Calculated properties

| Compound | Symmetry | System | Theory | Remark | Result | observed |
|---|---|---|---|---|---|---|
| Cu$_{10}$Te$_{4}$S$_{13}$ | Cm, No. 8 | point defect Nb$_\text{Te}$, Wyck. 2a, frac. coords. 0.7 0 0.47 | DFT-HSE06 | further charges may be stable | (+1/0) donor level above the valence band 1.18 eV; (+1/0) donor level below the conduction band 0.07 eV | - |
| BaInBF$_{6}$ | P1, No. 1 | - | DFT-r2SCAN | - | mean atoms-in-molecules (AIM) basin volume for Ba 24.2 Å³; mean atoms-in-molecules (AIM) basin volume for In 29.9 Å³; mean atoms-in-molecules (AIM) basin volume for B 1.0 Å³; mean atoms-in-molecules (AIM) basin volume for F 14.9 Å³ | - |
| Pr3AlN | Pm-3m | - | r2SCAN+rVV10 | - | average partial charge on praseodymium by Bader partitioning 1.26 e; average partial charge on aluminum by Bader partitioning -1.87 e; average partial charge on nitrogen by Bader partitioning -1.90 e | - |
| MoPdBa$_{2}$Te$_{4}$ | P1, No. 1 | - | DFT-r2SCAN | - | volumetric mass density 6.08 g/cc; E$_{hull}$ (compound itself excluded from the hull) 74 meV atom⁻¹; cohesive energy per atom 4.02 eV atom⁻¹; DOS at the Fermi level 0.17 per eV per atom | - |
| chalcopyrite lithium gallium telluride | I$\bar{4}$2d, No. 122 | - | r2SCAN+rVV10 with the gap of HSE06, with independent particles | - | imaginary refractive index k of the film at 248 nm 1.63; thin-film refractive index (n) at λ = 248 nm 2.80 | - |
| SrV$_{2}$O$_{6}$ (strontium metavanadate) | C2/m, No. 12 | - | DFT-PBEsol | without LO-TO splitting | ω$_{max}$(Γ) 1003 cm-1 | - |
| TiSnO$_{3}$ | P2$_{1}$/m, No. 11 | - | DFT-r2SCAN | - | direction-averaged hole mass m$_{h}$ (harmonic mean) 1.264 m₀ | - |
| wurtz-stannite HgCu$_{2}$SiS$_{4}$ | - | point defect Au$_\text{Si}$, 1/4 substitution | rMS-RPBEl | doubtful: it includes the strain energy of another functional's geometry | substitution energy E$_{sub}$ 3.14 eV | - |
| Hg2CdF8 | P-1 | - | DFT-HSE06 | - | size of the largest magnetic moment inside any mercury atomic sphere 0.35 Bohr magnetons; size of the largest magnetic moment inside any fluorine atomic sphere 0.17 Bohr magnetons | - |
| C$_{8}$H$_{12}$MnN$_{2}$O$_{4}$S | Pmc2$_{1}$, No. 26 | - | r2SCAN+rVV10 | - | avg. spin mag. moment per Mn (own + induced) 5 Bohr magnetons | - |
| BiSrCsBr$_{6}$ | P312, No. 149 | - | DFT-r2SCAN | - | minimum optical phonon frequency ω$_{min}$ at the Γ point (imaginary modes negative) 13.64 cm-1; ε$_{∞}$ (isotropic average) 2.892; direction-averaged n(0) 1.701; birefringence n$_{∥}$ − n$_{⊥}$ relative to the optic axis -0.093 | - |
| Cu$_{2}$Ba$_{2}$P$_{2}$Te$_{2}$O$_{13}$ | C2/c, No. 15 | - | r2SCAN+U | - | volume per atom 14.0 Å3/atom | volume = 13.79 Å³/atom (293 K, diffraction) |
| NiAs-type TiAs | P63/mmc | +1.5% shear strain between [11-20] and [1-100] | DFT-r2SCAN | - | dimensionless electron–phonon coupling λ$_{el}$-ph 0.338; electronic MFP λ$_{e}$ (T = 300 K) 4.048 nm | - |
| Ba$_{2}$Ge$_{5}$N$_{8}$ | Pmn2$_{1}$, No. 31 | - | DFT-r2SCAN | - | dE_g/dP 55.1 meV/GPa; calculated band gap volume deformation potential -7.34 eV; calculated dE_g^dir/d ln V -7.30 eV; K 133 GPa | - |
| TaTi$_{2}$Si$_{2}$ (100) surface | P4/mbm, No. 127 | film 10.0 angstroms in thickness | MS1 | - | workfunction 4.05 eV | - |
| monoclinic hafnia | P2$_{1}$/c, No. 14 | Vac$_\text{Hf}$-Vac$_\text{O}$ complex | DFT-r2SCAN | - | metastable (-1/-2) double acceptor level above the valence band 0.73 eV | - |
| Rh$_{4}$Sr$_{2}$Ge$_{3}$Sb | P$\bar{4}$m2, No. 115 | - | DFT-r2SCAN | - | average partial charge on strontium by Bader partitioning 1.40 e; average partial charge on rhodium by Bader partitioning -0.76 e; average partial charge on germanium by Bader partitioning 0.02 e; average partial charge on antimony by Bader partitioning 0.19 e | - |
| Pb2BiAuTe2S3 | Pmmn | - | r2SCAN+rVV10 | - | volume-specific absorption cross-section σ$_{abs}$/V of a small sphere in H₂O (400–700 nm) 6.1 μm²/μm³; volume-specific absorption cross-section σ$_{abs}$/V of a small sphere in H₂O (700–1350 nm) 3.5 μm²/μm³ | - |
| BaLa2SnO6 | R-3 | - | DFT-r2SCAN | - | direction-averaged hole mass m$_{h}$ (harmonic mean) 1.143 m₀ | - |
| Pd$_{8}$Fe$_{2}$Ta | C2/m, No. 12 | - | DFT-r2SCAN | - | Fermi-level density of states 0.54 per eV per atom | - |
| GdAgCs$_{2}$Cl$_{6}$ | Fm$\bar{3}$m, No. 225 | - | r2SCAN+rVV10 | - | θ$_{CW}$ -0.72 K | - |
| Zr$_{4}$C$_{3}$P | P6$_{3}$/mmc, No. 194 | - | DFT-r2SCAN | - | Drude plasma frequency 3.72 eV; square root of the mean-square Fermi velocity 6.43 ×10⁵ m/s; resistivity–mean free path product (ρλ) 22.9 ×10⁻¹⁶ Ω m²; minimum plasma frequency 1.60 eV; largest principal plasma frequency 4.41 eV; product of resistivity and electron mean free path along the most favourable axis 16.2 ×10⁻¹⁶ Ω m² | - |
| RuAl2 | Fddd | Al 2p core level, reference: aluminium, in space group 225 | DFT-r2SCAN | - | E$_{B}$ referred to the valence-band maximum (VBM) 72.56 eV; core-level binding energy shift -0.14 eV; initial-state CLS -0.63 eV; screening contribution to ΔE$_{B}$ 0.49 eV | - |
| V3Te4 | P63/m | - | r2SCAN+rVV10 | - | bulk modulus B 38 GPa | - |
| Fe$_{2}$Tb$_{4}$O$_{9}$ | P2$_{1}$/c, No. 14 | - | DFT-HSE06 | 4f levels left out | calculated energy gap 4.08 eV | - |
| GaSr$_{3}$Na$_{3}$As$_{4}$ | P6$_{3}$mc, No. 186 | - | r2SCAN+rVV10 | - | Pugh's ratio B/G 1.57; longitudinal sound velocity 4.23 km/s; transverse sound velocity 2.48 km/s; mean sound velocity v$_{m}$ 2.75 km/s; Debye temperature (Θ$_{D}$) 273 K; κ$_{min}$ 0.57 W/(m·K) | - |
| MgPtZn | Cmcm | - | DFT-r2SCAN | - | bulk modulus B 102 GPa | - |
| Ca3Ni4Si4N3 | I4/mmm | - | DFT-r2SCAN | - | nickel electric field gradient (V$_{zz}$) -1.88 ×10²¹ V/m²; asymmetry parameter η of the Ni EFG tensor 0.29; abs(C$_{Q}$) for Ni 7.35 MHz; highest NQR transition frequency for Ni 3.72 MHz | - |
| BH3Se | Pmc21 | - | r2SCAN+rVV10 | - | occupation n_2p per B atom 2.5; centroid of the occupied B 2p PDOS (E$_{VBM}$ = 0) -2.48 eV; occupation n_1s per H atom 0.9; centroid of the occupied H 1s PDOS (E$_{VBM}$ = 0) -3.46 eV; occupation n_4p per Se atom 4.0; centroid of the occupied Se 4p PDOS (E$_{VBM}$ = 0) -2.53 eV | - |
| TlP5 | Pmc21 | electrons | r2SCAN + SOC | - | thermopower at room temperature for a doping level of 1e+18 cm⁻³ -534 μV/K; thermopower at room temperature for a doping level of 1e+19 cm⁻³ -340 μV/K; thermopower at room temperature for a doping level of 1e+20 cm⁻³ -168 μV/K; thermopower at room temperature for a doping level of 1e+21 cm⁻³ -52 μV/K | - |
| Ga$_{2}$PbO$_{5}$ | Cmcm, No. 63 | - | DFT-r2SCAN | - | volume per atom 12.5 Å3/atom | - |
| Sn$_{2}$MnCuSe$_{5}$ | Cmc2$_{1}$, No. 36 | - | DFT-r2SCAN | - | magnetization M 0.34 μB/atom | - |